r2SCAN predicts that CuNiSe4 [C2/m] has an interband ε2 (3 eV) of 8.1 and an interband ε2 (5 eV) of 3.1.
r²SCAN+rVV10 predicts that CoLaCa [C2/m] has a largest spin moment within a sphere of 1.47 μB.
r2SCAN gives Ti₄PN₃ [P6₃/mmc] a colour CIELAB (L*) of 84, a colour CIELAB (a*) of 2, a colour CIELAB (b*) of 13 and a colour CIELAB (C*) of 13.
r²SCAN+D3(BJ) gives Ta₂Se [P4/nmm] a theoretical band gap of 0.00 eV. As measured, it has a band gap of 0 eV (a metal, no gap).
r2SCAN gives IrCa₄Sb [C2/c] a volume of 30.0 Å³ per atom.
r²SCAN+U predicts that MnFrF₄ [P4/n] has a net magnetic moment of 0.67 μB per atom.
r2SCAN predicts that Zr in dilute solid solution in Rh₃La₄ [I-43d] (remark: it replaces La; with a chemical potential of -0.28 eV for the replaced atom) has a heat of solution from its element of 0.08 eV.
TASK gives ZnLi₂GeSe₄ [I-42m] a theoretical band gap of 2.31 eV. In the lab, ZnLi2GeSe4 (monoclinic, Pc) shows a band gap of 1.86 eV.